compound & space group & system & expt. & functional & remark & result \\
\hline
Ca/GaSb(110) contact & - & - & - & r2SCAN & - & interface energy -2.70 J/m² \\
Zr2Pd2Ag & P4/mbm & - & - & r2SCAN & - & plasma frequency 3.61 eV; rms Fermi velocity 3.50 ×10⁵ m/s; resistivity times mean free path 14.0 ×10⁻¹⁶ Ω m²; lowest plasma frequency 3.43 eV; highest plasma frequency 3.95 eV; resistivity times mean free path along best axis 14.0 ×10⁻¹⁶ Ω m² \\
tetragonal LaPdAl5 & P4/mmm & - & - & r2SCAN & - & electrons per atom (filled shells, Al 3p) 2.0; band centre from the Fermi level (filled shells, Al 3p) -3.36 eV \\
orthorhombic Sr4CoNbO8 & Cmmm & - & - & r2SCAN+U & - & bulk over shear modulus 1.69; longitudinal sound speed 6.71 km/s; transverse sound speed 3.86 km/s; mean sound speed 4.28 km/s; Debye temperature 537 K; minimum lattice thermal conductivity 1.4 W/(m K) \\
cubic CaLa3H8 & Pm-3m & - & - & r2SCAN & - & density 4.38 g/cm³; energy above competing phases 18 meV/atom; cohesive energy 3.42 eV/atom; states at Fermi level 0.29 per eV per atom \\
tetragonal MnCo3 & I4/mmm & - & - & r2SCAN & - & plasma frequency 5.99 eV; rms Fermi velocity 5.18 ×10⁵ m/s; resistivity times mean free path 9.45 ×10⁻¹⁶ Ω m²; lowest plasma frequency 5.85 eV; highest plasma frequency 6.05 eV; resistivity times mean free path along best axis 8.43 ×10⁻¹⁶ Ω m² \\
CsLiAgF6 & P-31c & - & - & SCAN & doubtful: it includes the strain energy of another functional's geometry & formation energy -1.97 eV/atom \\
In4Se3S & P63mc & - & - & r2SCAN+rVV10 & - & mean phonon frequency (In) 119 cm-1; mean phonon frequency (Se) 144 cm-1; mean phonon frequency (S) 230 cm-1 \\
CsCl-type CsAu & - & - & volume 38.71 Å³/atom (diffraction) & optB86b-vdW & - & volume 37.6 Å³/atom \\
LaPt2Sb2 & P4/nmm & - & - & r2SCAN & - & states at the Fermi level per eV per atom of its element (La 5d) 0.39; states at the Fermi level per eV per atom of its element (La 4f) 0.081; states at the Fermi level per eV per atom of its element (Pt 5d) 0.20; states at the Fermi level per eV per atom of its element (Sb 5s) 0.026; states at the Fermi level per eV per atom of its element (Sb 5p) 0.22 \\
tetragonal SiS2 & I-42d & As-for-Si substitution & - & r2SCAN with HSE06 band edges & - & emission width at 300 K (hole capture at charge -1) 0.44 eV \\
rhombohedral InZnAsO & R-3m & - & - & SevenNet-0 (machine-learned potential) & - & volume 17.6 Å³/atom \\
trigonal TlLu(SeO4)2 & P-3m1 & - & - & r2SCAN & - & calculated least direct gap with spin-orbit coupling 4.71 eV \\
triclinic Zn3Ga2Al2 & P-1 & - & - & r2SCAN & - & width of hyperbolic range 0.00 eV; mean interband ε2 from 800 to 2500 nm 74 \\
orthorhombic CrMo2Co6Zn3 & Cmmm & cell parameters taken from CrMo2Ir6Zn3 & - & PBEsol & - & lowest optical phonon at the zone centre (negative if imaginary) 88.98 cm⁻¹ \\
trigonal SnGeSi4 & P3m1 & under 8 GPa pressure & - & r2SCAN & - & volume 20.9 Å³/atom \\
rhombohedral Sr6PdCu & R-3 & - & - & r2SCAN & - & bulk modulus 17 GPa \\
Ba2Ag2Se3 & C2/m & - & - & r2SCAN+rVV10 & - & distance to the next valence band 0.06 eV \\
rhombohedral LaAlO3 & - & F-for-O substitution paired with a N-for-O substitution & - & PBE0 & the host may rearrange around F_O–N_O(+3); the host may rearrange around N_O(+2) & binding energy (positive if they attract) (F_O(+1) + N_O(+2) → F_O–N_O(+3)) -0.17 eV \\
Ir3Au5 & P4/mmm & - & - & SevenNet-l3i5 (machine-learned potential) & - & elastic constant C44 28.98 GPa; Poisson's ratio (Hill average) 0.435; longitudinal speed of sound in a polycrystal 3.597 km/s; transverse speed of sound in a polycrystal 1.220 km/s; elastic Debye temperature 161.4 K \\
orthorhombic RbVO(PO4) & P2_12_12_1 & calculated at 300 K & - & r2SCAN+U & - & cubic forces at classical thermal displacements percent of harmonic 14 \\
Y8CP3Se3 & R-3m & - & - & r2SCAN & - & mean Bader charge (Y) 1.68 e; mean Bader charge (C) -2.36 e; mean Bader charge (P) -2.11 e; mean Bader charge (Se) -1.58 e \\
trigonal Sc2N & P-3m1 & - & - & r2SCAN & - & formation energy -1.41 eV/atom \\
orthorhombic Au6Sn7Si3P12 & Cmm2 & - & - & HSE06 & - & calculated band gap 0.56 eV \\